Computed values

DyCuGe (space group P63mc, #186) by rVV10 → P-wave velocity 4.32 km s⁻¹, transverse speed of sound 2.50 km s⁻¹, θ_D 305 K
CuBe2GaS4 (space group I-42m, #121) by r2SCAN → normalized first moment of the occupied S 3p projected density of states about the VBM -3.95 eV
BaAuAs (space group P-6m2, #187) by r²SCAN+rVV10 → minimum gold–arsenic bond distance d_min 2.61 Å, minimum barium–arsenic bond distance d_min 3.47 Å
α-phosphorus sesquisulfide (space group Pnma, #62) by OFR2 → volume 25.0 Å^3/atom; vs measured: volume 24.29 Å³/atom (diffraction)
TaSe2S (space group Cmcm) by r²SCAN+rVV10 → bulk modulus B 46 GPa
AgAu4Sn (space group C2/m, #12) by r2SCAN → ħω_p 7.10 eV, Fermi velocity v_F (rms) 10.8 ×10⁵ m/s, resistivity–mean free path product (ρλ) 11.0 ×10⁻¹⁶ Ω m², lowest Drude plasma frequency 6.70 eV, highest plasma frequency ω_p in any direction 7.34 eV, ρλ along the most favorable axis 10.4 ×10⁻¹⁶ Ω m²
ScZr5 (space group Amm2, #38) by r2SCAN → shear modulus 43.8 GPa, Young's modulus 113 GPa, Poisson ratio (ν) 0.28, volumetric mass density 5.88 g cm⁻³, bulk modulus 87.3 GPa, Ranganathan–Ostoja-Starzewski anisotropy index 0.09
NiN2Se2 (space group C2/m), holes by HSE06 + spin-orbit coupling → Seebeck coefficient at 300 K and a carrier concentration of 1e+18 cm⁻³ 420 μV/K, Seebeck coefficient at 300 K and a carrier concentration of 1e+19 cm⁻³ 265 μV/K, Seebeck coefficient at 300 K and a carrier concentration of 1e+20 cm⁻³ 81 μV/K, Seebeck coefficient at 300 K and a carrier concentration of 1e+21 cm⁻³ 16 μV/K
In2Ti2O7 (space group C2/m), +2% biaxial strain in the (001) plane by B1WC → calculated direct band gap 4.479 eV
Fe2Ni8Rh (space group C2/m, #12) by r2SCAN → ħω_p 4.72 eV, Fermi velocity v_F (rms) 3.25 ×10⁵ m/s, resistivity–mean free path product (ρλ) 11.1 ×10⁻¹⁶ Ω m², lowest Drude plasma frequency 4.48 eV, highest plasma frequency ω_p in any direction 5.02 eV, ρλ along the most favorable axis 9.92 ×10⁻¹⁶ Ω m²
MgGeP2(001) (I-42d)/BN(100) (F-43m) junction by r²SCAN+rVV10 → work of separation (WoS) 2.41 J m⁻², shortest nearest-neighbour distance across the interface 1.79 Å, interfacial dipole -2.70 eV
MoPtCu (space group P-6m2, #187) by PBEsol → D(E) averaged from about 0.2 eV below to about 0.2 eV above E_F 0.444 states/eV per atom, ⟨v_F⟩ 4.973 10⁵ m/s, shear modulus (VRH average) 112.5 GPa, Hill Young's modulus E_H 295.3 GPa, elastic modulus C11 448.4 GPa, elastic modulus C12 216.0 GPa
chalcopyrite copper gallium telluride by the study of doping limits (r²SCAN, against HSE06's band edges) → p-type doping limit above the VBM -0.38 eV, n-type doping limit below the conduction band minimum 0.61 eV
Mn2FeNi9 (space group P4/mmm) by r2SCAN → saturation magnetization 1.44 T, spin polarization ratio at the Fermi level -26 %
Li3TbEr2Se6 (space group C2/m, #12) by r2SCAN → electron m* (∥ a) 0.40 mₑ, m_e* along b 0.41 mₑ, conduction-band effective mass normal to the (001) plane 0.54 mₑ
RaPb3O4 (space group P-62c, #190) by r2SCAN → energy above the ground-state hull 0.0 meV/atom, cohesive energy 4.31 eV per atom, volumetric mass density 8.65 g cm⁻³, spin-orbit-corrected formation energy per atom -1.578 eV per atom